First-principles data

At the r2SCAN level, BaAu2F8 (I422) shows an rms atomic displacement of barium per Cartesian direction at 0 K of 0.042 angstrom, an rms atomic displacement of gold per Cartesian direction at 0 K of 0.039 angstrom and an rms atomic displacement of fluorine per Cartesian direction at 0 K of 0.075 angstrom. At the r2SCAN+rVV10 level, anti-La2O3-type Mg3Sb2 (evaluated at temperature T = 300 K) shows a κ_lat of 1.6 W m-1 K-1, a monoisotopic lattice thermal conductivity of 1.6 W m-1 K-1, a κph with boundary scattering for 100 nm grains of 1.3 W m-1 K-1, a lattice thermal diffusivity αL of 1.0 mm²/s, a volumetric specific heat at constant volume of 1.51 MJ/(m³ K) and a heat-capacity-weighted mean anharmonic linewidth relative to frequency (%) of 6.0. Measurements on Mg3Sb2 (P-3m1) find a thermal conductivity of 2.08 W/(m K) (295 K). At the PBEsol level, Co2NiSn4 (R-3m) shows a lowest optical phonon frequency at Γ (imaginary shown as negative) of 96.55 1/cm. At the HSE06 level, the (02-21) face of Te (R-3) (terminated by Te over Te and Te, from the bulk band edges) shows a surface IP of 4.85 eV. Experiment gives Te (P3121) a surface ionisation energy of 4.9 eV (sum of gap and electron affinity). According to r2SCAN+rVV10, C15H7NO3S (P-1) has a N-site Vzz of -2.47 ×10²¹ V/m², an EFG asymmetry parameter η at the N site of 0.08, a N NQCC (absolute value) of 1.22 MHz, a highest N NQR frequency of 0.938 MHz, a S-site Vzz of 17.5 ×10²¹ V/m² and an EFG asymmetry parameter η at the S site of 0.86. According to HSE06, Ta2ZnAl (I4/mmm) (on the lattice of Ta2AuAl) (remark: doubtful) has a mean magnitude of the group velocity on the Fermi surface of 6.269 10⁵ m/s. At the r2SCAN+rVV10 level, Im-3m Mo(110) on Cmcm InPO4(011) (remark: this method failed a lab check: work of separation) shows a work of separation per unit area of 2.35 J/m^2. According to r2SCAN, La6Ge2RuS14 (P3) has an E_hull of 0.0 meV atom⁻¹, an atomisation energy per atom of 5.27 eV per atom and a density of 4.70 g/cc. According to r2SCAN, Cd5(BO3)3Cl (Cm) (remark: signs depend on the cell's orientation) has an electro-optic coefficient r13 of 2.53 pm/V, an electro-optic coefficient r11 of 2.32 pm/V, an electro-optic coefficient r62 of 1.96 pm/V, an electro-optic coefficient r33 of 1.09 pm/V, an electro-optic coefficient r31 of 0.99 pm/V and an electro-optic coefficient r23 of 0.77 pm/V. According to r2SCAN+U shifted to the HSE06 gap, Ba2FeInO5 (Cmc21) has an a-axis refractive index at 589 nm of 2.07, a refractive index nb at 589 nm of 2.03 and a real part of the refractive index for E ∥ c at 589 nm of 2.02. According to r2SCAN, Hf3VIr12 (P4/mmm) has a real permittivity ε′ at 633 nm of 8.9 and an ε2 at 633 nm of 35. According to r2SCAN, Mn substituting for Mg (next to 3 In, 3 Ir, 4 Mg and 1 Ni) in Mg4IrNiIn2 (P-6m2) (1 in 16) has a density of electronic states g(E) within roughly 0.4 eV on either side of the Fermi level of 0.454 states/eV per atom, a DOS spin polarization near EF of -1.07 %, a total magnetic moment per cell of 3.993 μ_B and a maximum local spin moment of 4.130 μ_B.